{"compound": "PdPtAgGa", "space_group": "I4/mmm", "method": "r2SCAN+D3(BJ)+SOC", "volume [A^3/atom]": 15.0}
{"compound": "V2In", "space_group": "I4/mmm", "method": "LDA", "volume [A^3/atom]": 15.0}
{"compound": "AgSn2Bi3", "space_group": "Cc", "method": "HSE06", "volume [A^3/atom]": 37.3}
{"compound": "Nb2W2RuC5", "space_group": "P3m1", "method": "PET-OMat-S (machine-learned potential)", "volume [A^3/atom]": 10.9}
{"compound": "HfZrB4", "space_group": "P6/mmm", "method": "r2SCAN", "volume [A^3/atom]": 10.1}
{"compound": "elemental lead", "space_group": "Fm-3m", "experiment": "volume 30.33 Å³/atom (diffraction)", "method": "BEEF-vdW", "volume [A^3/atom]": 33.3}
{"compound": "double perovskite Ba2ErSbO6", "experiment": "volume 14.80 Å³/atom (diffraction)", "method": "r2SCAN", "volume [A^3/atom]": 14.8}
{"compound": "plutonium(III) oxyfluoride", "space_group": "P4/nmm", "method": "PET-OMat-S (machine-learned potential)", "volume [A^3/atom]": 15.0}
{"compound": "Rh3Ga", "space_group": "I4/mmm", "method": "r2SCAN", "volume [A^3/atom]": 13.7}
{"compound": "Nb6InBi", "space_group": "Pm-3", "method": "r2SCAN", "volume [A^3/atom]": 19.0}
{"compound": "CsSe", "space_group": "P-6m2", "method": "PET-MAD-S 1.6 (machine-learned potential)", "volume [A^3/atom]": 44.0}
{"compound": "C6H18N4O7S2", "space_group": "P-1", "experiment": "volume 8.77 Å³/atom (diffraction)", "method": "r2SCAN+rVV10", "volume [A^3/atom]": 8.5}